DFT results

Formula & Space group & System & experiment & Method & Remark & Result \\
\hline
As$_{3}$In$_{5}$Se$_{3}$ & Pmm2, no. 25 & - & - & r2SCAN + spin-orbit coupling & The undoped crystal's own electrons and holes change the coefficient by 10 μV/K or more up to 10¹⁹ per cm³ at 600 K and up to 10¹⁹ at 900 K, and the second set's often at heavier doping and lower temperature too. Those values, of which some even have their sign reversed, hang on the gap, and on giving electrons and holes the same relaxation time. r2SCAN usually makes a gap too narrow. HSE06 gives these bands a gap of 0.85 eV & Seebeck coefficient S$_{c}$ of the undoped material at 300 K -642 uV/K; Seebeck coefficient S$_{c}$ of the undoped material at 600 K -340 uV/K; Seebeck coefficient S$_{c}$ of the undoped material at 900 K -251 uV/K \\
α-Mg$_{2}$O$_{7}$P$_{2}$ & - & - & - & r2SCAN shifted to the HSE06 gap & - & energy at which direct absorption first reaches 1 per micrometre 7.99 eV; calculated onset–gap separation (E$_{onset}$ − E$_{gap}$) 0.71 eV; energy at which direct absorption first reaches 10 per micrometre 9.18 eV; linear absorption coefficient (direct transitions, 589 nm) 0.00 per μm; ideal solar cell efficiency η (thickness L = 0.5 μm, direct absorption) 0.0 % \\
Mg$_{4}$O$_{8}$SiSn & P3m1, no. 156 & uniaxially strained by +2% along [1-100] & - & HSE03 & - & calculated lowest direct bandgap 4.487 eV \\
HgMg$_{4}$Se$_{2}$Te$_{3}$ & R3m, no. 160 & uniaxially strained by +1.6% along [11-20] & - & HSE06 hybrid DFT & - & calculated E$_{g}$ 1.50 eV \\
AgO$_{7}$P$_{2}$Sc & P2$_{1}$/c, no. 14 & - & - & r2SCAN meta-GGA & - & silver electric field gradient (V$_{zz}$) -7.46 ×10²¹ V/m²; η of the EFG at Ag 0.18; scandium electric field gradient (V$_{zz}$) 0.70 ×10²¹ V/m²; η of the EFG at Sc 0.77; Sc quadrupolar coupling constant C$_{Q}$ (absolute value) 3.71 MHz; highest NQR transition frequency for Sc 0.743 MHz \\
CdCsKO$_{2}$ & C2/m, no. 12 & - & - & DFT (PBEsol) & - & direction-averaged hole mass m$_{h}$ (harmonic mean) 2.456 m_e; shear modulus (VRH average) 10.74 GPa; aggregate Young's modulus Y (VRH) 29.23 GPa; ν$_{H}$ 0.361; longitudinal acoustic velocity (polycrystalline average) 3.255 km s⁻¹ \\
Br$_{5}$GeNaRb$_{2}$ & Cmc2$_{1}$, no. 36 & - & - & r2SCAN+rVV10 & - & electron effective mass along c 0.56 m_e; conduction-band effective mass along a 0.68 m_e \\
Cl$_{8}$CsGa$_{2}$In & P-3, no. 147 & - & - & r2SCAN+rVV10 shifted to the HSE06 gap & - & energy at which direct absorption first reaches 1 per micrometre 4.51 eV; calculated onset–gap separation (E$_{onset}$ − E$_{gap}$) 0.03 eV; energy at which direct absorption first reaches 10 per micrometre 4.82 eV; linear absorption coefficient (direct transitions, 589 nm) 0.00 per μm; ideal solar cell efficiency η (thickness L = 0.5 μm, direct absorption) 0.0 % \\
As$_{4}$BeCdSn$_{2}$ & I-4, no. 82 & Sn$_{\mathrm{Cd}}$ & - & HSE06 hybrid DFT & further charges may be stable & trap level E$_{t}$ − E$_{v}$ (2+/+) 0.81 eV; trap depth E$_{c}$ − E$_{t}$ (2+/+) 0.02 eV; trap level E$_{t}$ − E$_{v}$ (+/0) 0.83 eV; trap depth E$_{c}$ − E$_{t}$ (+/0) 0.00 eV \\
CaPdPtSr & Amm2, no. 38 & - & - & r2SCAN meta-GGA & - & strontium electric field gradient (V$_{zz}$) 1.19 ×10²¹ V/m²; η of the EFG at Sr 0.99; Sr quadrupolar coupling constant C$_{Q}$ (absolute value) 8.74 MHz; highest NQR transition frequency for Sr 1.33 MHz; calcium electric field gradient (V$_{zz}$) -1.50 ×10²¹ V/m²; η of the EFG at Ca 0.30 \\
film of P-3m1 SnS$_{2}$(0001) on P-3m1 Hf$_{2}$N$_{2}$S(0001), coincidence cell 2 & - & - & - & r2SCAN+rVV10 & - & work of separation W$_{sep}$ 0.304 J m-2; smallest cross-interface atomic separation 3.16 Å; interface dipole potential step ΔV -0.168 eV \\
ZrCo3Ge2Si2 & Pm & - & - & r2SCAN+rVV10 & - & N(E) within ~0.2 eV of E$_{F}$ 0.609 states/eV per atom \\
As$_{4}$Ca$_{3}$Ga$_{2}$ & Pnnm, no. 58 & CB electrons & - & r2SCAN + spin-orbit coupling & The undoped crystal's own electrons and holes change the coefficient by 10 μV/K or more up to 10¹⁹ per cm³ at 900 K, and the second set's often at heavier doping and lower temperature too. Those values hang on the gap, and on giving electrons and holes the same relaxation time. r2SCAN usually makes a gap too narrow. HSE06 gives these bands a gap of 0.77 eV & thermoelectric power (TEP) at 900 K with doping of 1e+18 per cubic centimetre -283 uV/K; thermoelectric power (TEP) at 900 K with doping of 1e+19 per cubic centimetre -385 uV/K; thermoelectric power (TEP) at 900 K with doping of 1e+20 per cubic centimetre -218 uV/K; thermoelectric power (TEP) at 900 K with doping of 1e+21 per cubic centimetre -52 uV/K \\
ordered PtHg$_{0.25}$Zn$_{0.75}$ & P4/mmm, no. 123 & (001) slab & - & r2SCAN meta-GGA & - & work function φ 4.36 eV \\
CaCu$_{6}$Ga$_{2}$ & P4/mmm, no. 123 & - & - & DFT (PBEsol) & - & compression modulus 100 GPa \\
Ag$_{2}$BaMg$_{2}$Sn$_{2}$ & R-3m, no. 166 & - & - & r2SCAN meta-GGA & - & calculated band-gap energy (incl. SOC) 0.00 eV \\
AgInMn$_{2}$Te$_{4}$ & I-42m, no. 121 & - & - & r2SCAN+rVV10 & - & average volume of silver atoms by Bader partitioning 25.2 Å³; average volume of manganese atoms by Bader partitioning 17.2 Å³; average volume of indium atoms by Bader partitioning 24.2 Å³; average volume of tellurium atoms by Bader partitioning 43.1 Å³ \\
MgN$_{2}$Sn & Cm, no. 8 & - & MgN2Sn (alloy, Fm-3m): band gap 2.3 eV & evGW0@r2SCAN & - & calculated E$_{g}$ 1.84 eV \\
Ba2Au4Ge3Si & P-4m2 & - & - & r2SCAN meta-GGA & - & volume per atom 22.4 Å³ per atom \\
GaNi$_{3}$ & R-3m, no. 166 & - & - & PET-OMat-S (machine-learned potential) & - & volume per atom 11.4 Å³ per atom \\
Fe$_{2}$Ni$_{9}$Sn & P4/mmm, no. 123 & - & - & r2SCAN + spin-orbit coupling & - & spin part of the magnetisation 0.97 T \\
LaPdSb & P6$_{3}$/mmc, no. 194 & - & - & r2SCAN+rVV10 & has imaginary modes & minimum phonon frequency (negative if imaginary) -33 cm⁻¹ \\
Cd$_{5}$Mg$_{2}$STe$_{6}$ & R3m, no. 160 & ε$_{biax}$ = -1.2% in the (0001) plane & - & HSE06 hybrid DFT & - & lattice parameter along the a axis 4.500 Å; c-axis lattice parameter 78.60 Å; mass density 5.090 g/cc; mean nearest-neighbour distance 2.736 Å; shortest S–neighbor distance in the first coordination shell 2.438 Å; maximum first-shell S–neighbour separation r$_{max}$ 2.681 Å \\
Na2Fe(CO3)(SO4) & P21/m & - & - & r2SCAN+U & - & maximum spin moment within an atomic sphere 3.41 μ_B \\
GaSc$_{2}$ & P6$_{3}$/mmc, no. 194 & - & - & r2SCAN meta-GGA & - & average volume of scandium atoms by Bader partitioning 13.7 Å³; average volume of gallium atoms by Bader partitioning 33.6 Å³ \\
Ca3YTe4 & Cmmm & - & - & r2SCAN+rVV10 & - & elastic constant C$_{11}$ 84.1 GPa; elastic constant C$_{12}$ 13.7 GPa; elastic constant C$_{13}$ 45.0 GPa; elastic constant C$_{22}$ 116 GPa; elastic constant C$_{23}$ 13.3 GPa; elastic constant C$_{33}$ 84.8 GPa \\
Ni2Rh4IrPt2 & C2/m & - & - & r2SCAN meta-GGA & - & number of 3d electrons per nickel atom in filled states 8.7; mean energy of the filled nickel 3d states measured from the Fermi level -2.12 eV; number of 4d electrons per rhodium atom in filled states 8.2; mean energy of the filled rhodium 4d states measured from the Fermi level -3.07 eV; number of 5d electrons per iridium atom in filled states 7.9; mean energy of the filled iridium 5d states measured from the Fermi level -3.43 eV \\
FrSr2F5 & I4/mmm & - & - & MS0 & - & calculated E$_{g}$ 6.30 eV \\
Ba$_{2}$Bi$_{3}$ & Immm, no. 71 & ε$_{biax}$ = -1% in the (001) plane & - & DFT (PBEsol) & - & wavenumber of the lowest-lying optical phonon at the Brillouin zone centre (negative if imaginary) 35.53 cm⁻¹ \\
amorphous Zr$_{0.74}$Si$_{0.26}$O$_{2}$ & - & - & - & r2SCAN+rVV10 & a learned potential made the glass; this method failed its lab check; its conductivities tend to be low & harmonic (Allen-Feldman) thermal conductivity at 600 K 1.04 W m⁻¹ K⁻¹ \\
CrCs$_{2}$F$_{6}$K & Fm-3m, no. 225 & - & - & HSE06 hybrid DFT & - & largest on-site spin moment 2.862 μ_B \\
kesterite Ag2ZnGeS4 & I-4 & holes & - & r2SCAN + spin-orbit coupling & - & thermoelectric power (TEP) at 900 K with doping of 1e+18 per cubic centimetre 788 uV/K; thermoelectric power (TEP) at 900 K with doping of 1e+19 per cubic centimetre 592 uV/K; thermoelectric power (TEP) at 900 K with doping of 1e+20 per cubic centimetre 394 uV/K; thermoelectric power (TEP) at 900 K with doping of 1e+21 per cubic centimetre 200 uV/K \\